First-principles data

Compound & Symmetry & Case & Method & Remark & Result & experiment \\
\hline
MgNbTeO6 & P-31c & - & DFT (r2SCAN) & - & principal component of the electric field gradient at the magnesium site 0.30 ×10²¹ V/m²; EFG asymmetry parameter η at the Mg site 0.00; magnitude of the Mg quadrupole coupling constant 1.43 MHz; highest zero-field quadrupole resonance frequency of the Mg nuclei 0.428 MHz; principal component of the electric field gradient at the niobium site 7.91 ×10²¹ V/m²; EFG asymmetry parameter η at the Nb site 0.00 & - \\
SrO2 & C2/c & (110) surface, ending in O over Sr & DFT (r2SCAN) & - & γ_surf 1.1 J m-2 & - \\
La3Au2As4 & C2/m & - & hybrid DFT (HSE06) & doubtful: it includes the strain energy of another functional's geometry & heat of formation -1.2 eV per atom & - \\
FrGd2F7 & Cmmm & - & DFT (r2SCAN) & - & net magnetization 0.0 μB/atom & - \\
YRh2B2C & I4/mmm & - & DFT (r2SCAN) & - & pressure derivative of the highest mode frequency 7.4 cm-1/GPa; Gruneisen parameter of the highest phonon mode 1.24; minimum phonon Gruneisen parameter with a low-frequency cutoff of 50 cm-1 1.24; elastic bulk modulus 214 GPa & - \\
Sb2OS2 & P4/nmm & - & r2SCAN+rVV10 shifted to the HSE06 gap & - & static index of refraction (electronic only) 5.50; clamped-ion dielectric permittivity ε(∞) 30.3; index of refraction at 589 nm 2.74; birefringence in the long-wavelength limit 3.211; birefringence at a wavelength of 589 nm 0.668; energy at which direct absorption first reaches 1 per micrometre 0.47 eV & Sb2OS2 (kermesite, P-1): refractive index 2.75 (at 589 nm, anisotropic crystal) \\
MnAl2GeO6 & R3 & temperature: 300 & Boltzmann equation in r2SCAN+U & - & average phonon linewidth-to-frequency ratio at 300 K from the Boltzmann transport equation with r2SCAN+U 1.37 %; coherence fraction κC/κL at 300 K (r2SCAN+U, BTE) 3.37 % & - \\
Ti7Zn3 & C2/m & - & DFT (r2SCAN) & - & volume scaling exponent of the magnetic moment 2.60; bulk modulus of elasticity 104 GPa & - \\
Cu5AuZn2 & Pbam & - & DFT (r2SCAN) & - & R at λ = 450 nm 48 %; R at λ = 550 nm 69 %; R at λ = 633 nm 84 %; R at λ = 650 nm 87 % & - \\
cubic GeTe (100)/tetragonal AgAlS2 (101) heterojunction & - & - & r2SCAN+rVV10 with HSE06 band edges & - & valence-band offset (film minus the substrate) 1.78 eV; conduction-band offset (film minus the substrate) -1.13 eV & - \\
CaCdSeS & P3m1 & - & DFT (r2SCAN) & - & B0 40 GPa & - \\
wurtzite AlSb & - & Vac_Sb center & r2SCAN+rVV10 with HSE06 band edges & further charges may be stable & 0–0 transition energy for hole capture starting from charge state -3 0.95 eV; E_rel (h⁺ capture at q = -3) 0.07 eV; Eem (radiative h⁺ capture, initial charge -3) 0.88 eV; free-to-bound emission linewidth at 300 K (hole capture in charge state -3) 0.14 eV & - \\
CaNiGe2O6 & C2/c & - & r2SCAN+U & - & C11 215 GPa; C12 79.7 GPa; C13 78.8 GPa; C22 155 GPa; C23 71.6 GPa; C33 224 GPa & - \\
alpha-Ti3SiC2 & - & - & DFT (r2SCAN) & - & phonon cutoff frequency 705 cm-1; phonon band center 390 cm-1; first-moment Debye temperature 749 K; widest gap in the phonon density of states 122 cm-1; vibrational energy at 0 K 72.6 meV atom⁻¹; specific heat at constant volume at 298 K 0.564 J/(g K) & Debye temperature 784 K (polycrystal, from elastic constants, ultrasonic pulse-echo) \\
LaOS & Cmce & self-trapped electron & DFT (r2SCAN) & - & trapping energy 0.93 eV; Ec − Et 2.25 eV; energy cost of the lattice distortion 1.32 eV & - \\
Mg3Rh3In & R-3m & - & DFT (r2SCAN) & - & modulus of elasticity in shear 62.2 GPa; modulus of elasticity 158 GPa; Poisson's ratio (μ) 0.27; calculated density 6.87 g/cm^3; bulk modulus of elasticity 113 GPa; universal anisotropy index A^U 0.06 & - \\